DFT results

DFT-PBEsol run on RaAg2SiS4 [I222], +3.6% [010]/[001] shear strain finished: effective mass of electrons = 0.25 m₀
HSE06+D3 run on C4H12I4N2 [P-1] (remark: doubtful) finished: effective mass of electrons = 1.40 m₀
r2SCAN+U run on MnAl2O4 [Imma] finished: effective mass of electrons = 0.38 m₀
r2SCAN+rVV10 run on AuIn5Te8 [P-42m] finished: effective mass of electrons = 0.11 m₀
rev-vdW-DF2 run on BAsH5Br [Cmc21] (remark: doubtful: two programs disagree under rev-vdW-DF2) finished: effective mass of electrons = 0.84 m₀
r2SCAN+U run on CsU(PO4)2 [C2/m] finished: effective mass of electrons = 4.90 m₀
DFT-PBEsol run on BaSi7P10 [P1], +0.8% (001) biaxial strain finished: effective mass of electrons = 0.33 m₀
DFT-r2SCAN run on La3Mg2RuO9 [P2_1/c] finished: effective mass of electrons = 18.00 m₀
r2SCAN+U run on Sr2CoWO6 [P21/c] finished: effective mass of electrons = 2.80 m₀
r2SCAN+rVV10 run on Ca3MgBr6Cl2 [C2/m] finished: effective mass of electrons = 0.53 m₀
DFT-r2SCAN run on SrCrThN4 [P2_1/m] finished: effective mass of electrons = 1.80 m₀
HSE06+D3 run on 3R-MoSe2, -2% uniaxial strain parallel to [0001] finished: effective mass of electrons = 0.53 m₀; vs expt.: MoSe2 (1H monolayer, P63/mmc): electron mass = 0.8 m_e (monolayer, temperature dependence of Shubnikov-de Haas oscillation amplitude)
DFT-r2SCAN run on Ba4RuRe2O12 [R-3m] finished: effective mass of electrons = 1.90 m₀
r2SCAN+rVV10 run on C12H36AlCl3O6S6 [R-3] finished: effective mass of electrons = 3.10 m₀
DFT-r2SCAN run on SrNpO3 [Imma] finished: effective mass of electrons = 3.60 m₀
DFT-HSE06 run on ordered FrKBr1.5Cl0.5 [Pm] finished: effective mass of electrons = 0.37 m₀